r²SCAN gives thortveitite-type manganese(II) pyrovanadate (-1.6% biaxial strain in the (001) plane) a largest on-site spin moment of 4.115 Bohr magnetons, a strain energy E_s of 2.465 meV atom⁻¹ and an average in-plane stress (tensile positive) of -2.062 GPa. When unstrained Mn2V2O7 (alpha, triclinic, P-1) is measured, the ordered moment is 5.19 μB (single crystal, for Mn, 4 K, single-crystal neutron diffraction refinement). r²SCAN predicts that cubic InGa2Sn3 in Pn-3m, #224 has a mean Bader effective charge Q_B of In of 0.19 e, a mean Bader effective charge Q_B of Ga of -0.16 e and a mean Bader effective charge Q_B of Sn of 0.05 e. r²SCAN gives V3Ge5 in Pnna a V 3d electron count per atom (filled states) of 4.0, an occupied V 3d band centre relative to E_F of -1.42 eV, a Ge 4s electron count per atom (filled states) of 1.5, an occupied Ge 4s band centre relative to E_F of -8.09 eV, a Ge 4p electron count per atom (filled states) of 2.7 and an occupied Ge 4p band centre relative to E_F of -3.06 eV. r²SCAN+U+rVV10 gives monoclinic titanous chloride (TiCl3) in C2/c, #15 a rigidity modulus of 10.8 GPa, a Young's modulus of 27.1 GPa, a Poisson coefficient of 0.26, a mass density of 2.65 g/cc, an inverse volume compressibility of 16.9 GPa and an A_U of 1.8. Experiment gives TiCl3 (hexagonal) a density of 2.64 g/cm³ (298 K). r²SCAN+rVV10 predicts that orthorhombic Ga2Se2S in Imm2, #44 (at 300 K) has a κ_L of 10 W/m-K, a lattice contribution to thermal conductivity in the isotopically pure limit of 10 W/m-K, a polycrystalline lattice thermal conductivity (100 nm grain size) of 5.8 W/m-K, a phonon thermal diffusivity of 6.2 mm²/s, a ρc_v of 1.62 MJ/(m³ K) and an anharmonic phonon line width in % of frequency (heat-capacity-weighted average) of 0.82. HSE predicts that a (100) slab of cubic bismuth orthogermanate (Bi4Ge3O12) in I-43d, #220 (a half layer of Bi termination above O (out of GeO4), a half layer of O, a half layer of Ge, 2 O, a half layer of O, 2 Bi, GeO3 (out of GeO4), a half layer of Bi and 2 O, from the bulk band edges) has a surface ionization energy of 6.4 eV. r²SCAN+D3(BJ) gives monoclinic InBiSb2Se2Te4 in Pm, #6 a mass density of 6.666 g/cc, a mean NN distance of 2.916 Å, a length of lattice vector a of 7.316 Å, a unit cell dimension b of 4.213 Å, a unit-cell edge length c of 10.27 Å and a β (conventional cell) of 103.5 °. r²SCAN with HSE06 band edges gives the Ga_Ge defect in kyanite-type Al2GeO5 (site 2i at 0.21 0.7 0.07) (remark: further charges may be stable) a ZPL position for electron capture by a center of charge 0 of 4.20 eV, an E_rel (e⁻ capture at q = 0) of 1.36 eV, an average vibrational quantum for electron capture by a centre of charge 0 of 69 meV, a S (Huang–Rhys, lower bound) for e⁻ capture at q = 0 of 19.8, a classical energy barrier to non-radiative electron capture by the defect in charge state 0 of 1.49 eV and a peak photon energy emitted if electron capture by the 0 charge state is radiative of 2.84 eV. r²SCAN+rVV10 gives Sr5As2OSe in Cmc21 a ΔE_f of -1.9 eV/atom. r²SCAN+DMFT at 600 K with a fixed double counting, paramagnetic gives orthorhombic TiAsTe in Immm, #71 a PM-state E_gap (DMFT) of 0.0 eV, a DMFT mass enhancement of 1.10, a DMFT instantaneous local magnetic moment of 1.569 Bohr magnetons and a DMFT persistent local moment of 0.06 Bohr magnetons. r²SCAN+U gives orthorhombic CaMg2VF8 in Cmmm, #65 a rigidity modulus of 38.3 GPa, a Young's modulus of 101 GPa, a Poisson coefficient of 0.32, a mass density of 3.24 g/cc, an inverse volume compressibility of 95.5 GPa and an A_U of 2.9. r²SCAN gives triclinic SrBiO(AsO4) in P-1, #2 (remark: without LO-TO splitting) an ω_max(Γ) of 848 1/cm. r²SCAN gives Sr2ScAsO6 in Fm-3m an effective mass of electrons of 0.56 m₀. r²SCAN+U+rVV10 shifted to the HSE06 gap predicts that orthorhombic ZnCoCl4 in C222_1, #20 has a n_a(589 nm) of 1.78, a real part of the refractive index for E ∥ b at 589 nm of 1.78 and a real part of the refractive index for E ∥ c at 589 nm of 1.80. r²SCAN+rVV10 predicts that Fm-3m TbN(100) on P21/c La2SiO5(100) has an interfacial work of separation of 0.96 J/m², a minimum interfacial distance of 2.31 Å and an interface dipole of 0.67 eV. r²SCAN predicts that cubic Y2CuZn in Fm-3m, #225 has a volume-specific absorption cross-section σ_abs/V of a small sphere in H₂O (400–700 nm) of 21 μm²/μm³ and a volume-specific absorption cross-section σ_abs/V of a small sphere in H₂O (700–1350 nm) of 8.8 μm²/μm³.